DFT results

HSE06 run on RbK2Pb2F7 in C2/m, no. 12 finished: calculated band gap = 5.0 eV
r2SCAN run on Fe2Ga in Pnma, no. 62 finished: volume = 12 Å³/atom
r2SCAN+U run on MnWMoO6 in Pc, no. 7 finished: sizes of spin moments (with spin-orbit coupling, Mn) = 4.13 μB, sizes of spin moments (with spin-orbit coupling, Mo) = 1.03 μB, net spin moment (with spin-orbit coupling) = 3.00 μB per formula unit
r2SCAN run on Na2Pt3In in R-3m, no. 166 finished: states at the Fermi level per eV per atom of its element (Pt 5d) = 0.36, states at the Fermi level per eV per atom of its element (In 5s) = 0.17, states at the Fermi level per eV per atom of its element (In 5p) = 0.44
PET-MAD-S 1.6 (machine-learned potential) run on BaYPt2 in P4/mmm, no. 123 finished: elastic constant C44 = 18.68 GPa, Poisson's ratio (Hill average) = 0.330, longitudinal speed of sound in a polycrystal = 3.130 km/s, transverse speed of sound in a polycrystal = 1.577 km/s, elastic Debye temperature = 181.1 K
r2SCAN run on SrCaZn2Ga2 in P-3m1 finished: states at the Fermi level = 0.29 per eV per atom
PBEsol run on Ta3Pt4 in I4/mmm, no. 139 finished: formation energy = -0.7 eV/atom
r2SCAN run on Li4PaSe4 in C2/m, no. 12 finished: energy above hull = 8 meV/atom, cohesive energy = 4.04 eV/atom, density = 4.11 g/cm³, formation energy with spin-orbit coupling = -1.507 eV/atom
r2SCAN run on Th2SbON in I-4m2, no. 119 finished: formation energy = -2.5 eV/atom
PBEsol+DMFT at 600 K with a fixed double counting, paramagnetic run on Nb4Fe5Ge3 in C2/m, no. 12, double counting: fixed, bands: pbesol, kelvin: 600 finished: paramagnet's gap by DMFT = 0.0 eV, mass enhancement by DMFT = 2.46, electronic heat capacity coefficient γ by DMFT, per formula unit = 123.8 mJ/(mol K²), paramagnet's largest lasting local moment along one axis by DMFT = 1.19 μB, largest instantaneous local moment along one axis by DMFT = 2.08 μB
PET-OMAD-S+D3(BJ) (machine-learned potential) run on TiAuIn in F-43m, no. 216, +3% biaxial strain in the (001) plane finished: energy relative to the unstrained cell = 18.00 meV/atom, mean in-plane stress, positive in tension = 4.601 GPa
r2SCAN+rVV10 with HSE06 band edges run on galena (PbS) in Fm-3m, no. 225, S monovacancy (V_S) (remark: further charges may be stable) finished: zero phonon line (hole capture at charge 0) = 0.63 eV, mean phonon energy (hole capture at charge 0) = 12 meV
r2SCAN+rVV10 with HSE06 band edges run on monolayer BiOBr on Nb(110) (remark: this method failed a lab check: a barrier's change between two contacts, against spectra) finished: hole barrier = 3.76 eV
r2SCAN run on Ir2HfAl in P4/mmm, no. 123 finished: electrons per atom (filled shells, Ir 5d) = 8.0, band centre from the Fermi level (filled shells, Ir 5d) = -3.30 eV, electrons per atom (filled shells, Hf 5d) = 2.9, band centre from the Fermi level (filled shells, Hf 5d) = -3.26 eV, electrons per atom (filled shells, Al 3p) = 2.2, band centre from the Fermi level (filled shells, Al 3p) = -4.68 eV
r2SCAN+rVV10 run on NaVSi2O6 in C2/c finished: elastic constant C33 = 290 GPa, elastic constant C44 = 68.6 GPa, elastic constant C66 = 102 GPa
r2SCAN run on CuPt-ordered GaAlAs2 in R3m finished: formation energy = -0.5 eV/atom
r2SCAN + SOC run on BaCa2Si3O9 in P-1, no. 2, holes finished: highest power factor over relaxation time (300 K) = 12 ×10¹⁰ W/(m K² s), highest power factor over relaxation time (600 K) = 9.2 ×10¹⁰ W/(m K² s), highest power factor over relaxation time (900 K) = 7.0 ×10¹⁰ W/(m K² s)
r2SCAN and r2SCAN+rVV10 run on Mg5Te4S in P3m1 finished: refractive indices for light polarised (across c) = 2.183, refractive indices for light polarised (along c) = 2.206
r2SCAN run on Cu2AgAu in Fm-3m, no. 225 finished: nearest neighbours (Cu–Ag) = 2.66 Å, nearest neighbours (Cu–Au) = 2.66 Å
LDA run on WV in Fd-3m, no. 227 finished: volume = 14 Å³/atom
r2SCAN+rVV10 run on FePtTe4 in P2/m, no. 10 finished: nearest neighbours (Fe–Te) = 2.63 Å, nearest neighbours (Pt–Te) = 2.68 Å
r2SCAN run on Gd3SbO7 in Cmcm, no. 63 finished: formation energy = -3.2 eV/atom
r2SCAN+rVV10 run on CsMnP in P4/nmm, no. 129 finished: energy above hull = 0.0 meV/atom, cohesive energy = 3.28 eV/atom, density = 4.60 g/cm³
r2SCAN run on Zr2Pt4AlSi3 in P-4m2, no. 115 finished: states at the Fermi level per eV per atom of its element (Zr 4d) = 0.45, states at the Fermi level per eV per atom of its element (Pt 5d) = 0.21, states at the Fermi level per eV per atom of its element (Al 3p) = 0.15, states at the Fermi level per eV per atom of its element (Si 3p) = 0.16
r2SCAN with HSE06 band edges run on Mg3Al2Si3O12 in Ia-3d, Ce on Mg's site finished: zero phonon line (electron capture at charge +2) = 3.94 eV, relaxation energy (electron capture at charge +2) = 1.09 eV, mean phonon energy (electron capture at charge +2) = 90 meV, lower bound on the Huang Rhys factor (electron capture at charge +2) = 12.2, classical barrier to nonradiative capture (electron capture at charge +2) = 1.85 eV, emission peak if radiative (electron capture at charge +2) = 2.85 eV
r2SCAN+rVV10 run on orthorhombic YGe3(010)/cubic La(110) stack finished: shortest distance across = 2.94 Å, contact potential = 2.22 eV
r2SCAN run on VPd2Au in R-3m, no. 166 finished: density = 12.62 g/cm³, mean distance to the nearest neighbour = 2.663 Å, lattice constant a = 2.780 Å, lattice constant c = 27.16 Å, shortest distance from Au to another atom = 2.780 Å
r2SCAN+rVV10 run on In3Sn2Bi2 in Immm, no. 71 (remark: elastically unstable) finished: elastic constant (C11) = 64.4 GPa, elastic constant (C12) = 27.3 GPa, elastic constant (C13) = 35.4 GPa, elastic constant (C22) = 52.0 GPa, elastic constant (C23) = 59.2 GPa, elastic constant (C33) = 50.9 GPa
r2SCAN run on Zn2SnGeAs4 in I-4, no. 82 finished: hole mass (harmonic mean over directions) = 0.081 m_e
PBEsol+D3(BJ) run on GeS2 in P42/nmc, no. 137, at 1 GPa (remark: doubtful: it relaxed to a cell whose proportions differ from the given one's by over 8%) finished: volume = 20 Å³/atom [experiment: GeS2 (I-42d) at ambient pressure: volume 22.88 Å³/atom (diffraction)]
r2SCAN run on La2CoZn16 in R3m, no. 160 finished: electrons per atom (filled shells, La 5d) = 3.3, band centre from the Fermi level (filled shells, La 5d) = -2.00 eV, electrons per atom (filled shells, La 4f) = 0.2, band centre from the Fermi level (filled shells, La 4f) = -1.53 eV, electrons per atom (filled shells, Co 3d) = 7.9, band centre from the Fermi level (filled shells, Co 3d) = -1.98 eV
r2SCAN run on Ca2Ag3Al5 in Ibam, no. 72 finished: unscreened plasma energy of free electrons = 4.79 eV, least unscreened plasma energy over polarisations = 4.66 eV, lowest plasmon = 11.97 eV, plasmonic quality −ε1/ε2 at 633 nm = 0.65, sunlight absorbed by an opaque piece = 32 %, daylight through a 10 nm film = 36 %